PBEsol gives tetragonal C2TaTi (I4_1/amd) a computed VBM–CBM gap of 0.0 eV.
r2SCAN gives rhombohedral AlCs2F6Li (R-3m) a computed VBM–CBM gap of 8.4 eV.
r²SCAN+rVV10 predicts that MgGa2Br8 (P-3m1) has a computed VBM–CBM gap of 2.6 eV.
As measured, GaSb (F-43m) has a band gap of 0.7 eV (cubic, 300 K). B3PW91 predicts that zinc-blende GaSb (F-43m) has a computed VBM–CBM gap of 1.0 eV.
PBEsol predicts that monoclinic BaLaO9RbTi3 (Cm) has a computed VBM–CBM gap of 1.7 eV.
GW (G0W0 from r²SCAN) predicts that hexagonal As2BaK2Sr (P-6m2) (start: r²SCAN) has a computed VBM–CBM gap of 1.5 eV.
an optimally tuned hybrid with spin-orbit coupling predicts that orthorhombic BaO4SrTi (Cmcm) has a computed VBM–CBM gap of 6.2 eV.
rSCAN predicts that tetragonal ordered Al0.75In0.25 (I4/mmm) has a computed VBM–CBM gap of 0.0 eV.
r²SCANh predicts that hexagonal BeNaP (P6_3/mmc) has a computed VBM–CBM gap of 2.3 eV.
r2SCAN predicts that orthorhombic CsEuNb2O7 (Pmm2) has a computed VBM–CBM gap of 0.0 eV.
Experiment gives SnO2 (P42/mnm) a band gap of 3.6 eV (n-type). GW (G0W0 from PBE) predicts that rutile SnO2 (P42/mnm) (at 6 GPa) has a computed VBM–CBM gap of 2.8 eV.
r2SCAN predicts that tetragonal Ga2LuNi2 (I4/mmm) has a computed VBM–CBM gap of 0.0 eV.
HSE06 predicts that rhombohedral H2K4Pt (R-3m) has a computed VBM–CBM gap of 2.6 eV.
In experiments on unstrained CuScO2 (3-layer polytype, R-3m), the optical gap is 3.88 eV (powder, UV-vis absorption spectra). HSE06 predicts that CuScO2 (R-3m) (on the lattice of NaScO2) has a computed VBM–CBM gap of 2.5 eV.
HSE06 gives Cs4Cu2Cd5Se8 (I222) a computed VBM–CBM gap of 1.8 eV.
Experiment gives CdCu2GeS4 (orthorhombic wurtzite-like, Pmn21) a band gap of 2.05 eV (quoted from earlier experiment). r2SCAN gives tetragonal CdCu2GeS4 (P-42c) a computed VBM–CBM gap of 0.8 eV.
PBE+U gives the (100) surface of CdZn2S3 (I-4m2) (7.9 Å film) a computed VBM–CBM gap of 2.1 eV.
When MnSe (P63mc) is measured, the band gap is 3.5 eV (nanostructure, optical gap). r²SCAN+rVV10 gives hexagonal MnSe (P6_3mc) a computed VBM–CBM gap of 2.5 eV.
PBE0 predicts that rhombohedral N3Nb2Ta (R32) (biaxial ε_∥ = -1%, (0001) plane) (remark: doubtful: the k-points may have missed a band edge, or a crossing of bands) has a computed VBM–CBM gap of 0.6 eV.
HSE06 gives Ba2PCl (Pnma) a computed VBM–CBM gap of 1.4 eV.
DD-r²SCANH with spin-orbit coupling gives trigonal LuNaO8W2 (P-3m1) a computed VBM–CBM gap of 8.0 eV.
PBE0@PBE gives trigonal Al3AsPSb (P3m1) a computed VBM–CBM gap of 1.9 eV.
Measurements on CaO6Sb2 (P-31m) find a band gap of 3.6 eV (layered structure). MS2 gives rosiaite-type CaO6Sb2 a computed VBM–CBM gap of 3.2 eV.
r2SCAN predicts that monoclinic As2AuI8Li (P2) has a computed VBM–CBM gap of 2.0 eV.